Calculated properties

- Y3Ge3H2 [Cmcm, no. 63]: r2SCAN+rVV10 formation energy -0.9 eV/atom
- SnSe2 [P-3m1, no. 164], on the lattice of PtSe2: PBE+D3(BJ) lowest optical phonon at the zone centre (negative if imaginary) 184.1 cm⁻¹
- RbLiSiF6 [F-43m, no. 216]: r²SCAN density 3.25 g/cm³, energy above competing phases 79 meV/atom, cohesive energy 4.66 eV/atom
- RbLi2LaF6 [P4/mmm, no. 123]: r²SCAN computed band gap 5.9 eV
- HfV2H4 [I41/a]: GGA-PBE density 8.21 g/cm³, energy above competing phases 3 meV/atom, cohesive energy 4.05 eV/atom, states at Fermi level 0.51 per eV per atom
- LiAlC2N4 [P42/nnm, no. 134]: a learned potential, on a structure that the potential relaxed and DFT didn't volume by a learned potential, on a structure that it relaxed and DFT didn't 12.31 Å³ per atom, formation energy by a learned potential, on a structure that it relaxed and DFT didn't -0.524 eV per atom, energy above rivals by a learned potential, on a structure that it relaxed and DFT didn't 117 meV per atom
- HfSiO4 [Cmmm, no. 65], -2.4% biaxial strain in the (100) plane: HSE06@PBE computed band gap 3.6 eV [measured: unstrained HfSiO4 (amorphous): band gap = 6.0 eV]
- LiPaO3 [Pm-3m, no. 221]: r²SCAN density 5.89 g/cm³, cohesive energy 6.40 eV/atom
- RaPdAs [P63/mmc, no. 194]: r²SCAN magnetic moment 0.0 μB/atom
- Nb2GaC MAX phase: WC (remark: doubtful: it includes the strain energy of another functional's geometry) formation energy -0.6 eV/atom
- Mg5BeP4 [P-3m1, no. 164]: r²SCAN formation energy -0.7 eV/atom
- Ruddlesden-Popper Sr2HfO4 [I4/mmm, no. 139], +2% uniaxial strain along [100], other dimensions held: GGA-PBE mean distance to the nearest neighbour 2.180 Å, shortest distance from O to its first shell of neighbours 2.057 Å, longest distance from O to its first shell of neighbours 2.100 Å
- B2AlN3 [Imm2, no. 44]: GGA-PBEsol (remark: doubtful) hole mass (harmonic mean over directions) 0.759 m_e
- MgPd5Al3Si [R3m]: r²SCAN magnetic moment 0.0 μB/atom
- TlZn(CN)3 [R-3c, no. 167]: r²SCAN electronic permittivity 2.58, lowest optical vibration at Γ -45 cm⁻¹, highest vibration at Γ, with the longitudinal shift 2221 cm⁻¹
- OsPtBe2 [Fm-3m, no. 225]: GGA-PBE volume 11 Å³/atom
- K2CdZnF6 [Fm-3m, no. 225]: GGA-PBEsol volume 15 Å³/atom
- GaRhO3 [P63/mmc]: DD-r2SCANH with spin-orbit coupling computed band gap 3.6 eV
- VZr2N3 [P-3m1]: WC (remark: doubtful: it includes the strain energy of another functional's geometry) formation energy -1.8 eV/atom
- HfZrSSe3 [Pm, no. 6], 2D sheet, 2 layers: PBE+D3(BJ) mean distance to the nearest neighbour 2.605 Å, height between the outermost atoms 9.245 Å, mean spacing of the layers 6.028 Å
- TiOI [Pmmn, no. 59]: r2SCAN+U+rVV10 (remark: the magnetic order is undecided) largest atomic moment 0.70 μB, magnetisation 0.18 T, lead of parallel spins over the best other order 0.0 meV per magnetic atom
- MoO2Br2 [Cc, no. 9]: HSE computed least direct gap 2.21 eV
- MnAs [P63/mmc, no. 194]: r²SCAN volume 18 Å³/atom [measured: MnAs (Pnma): volume = 16.73 Å³/atom (diffraction)]
- CsAsF6 [R-3, no. 148]: r²SCAN magnetic moment 0.0 μB/atom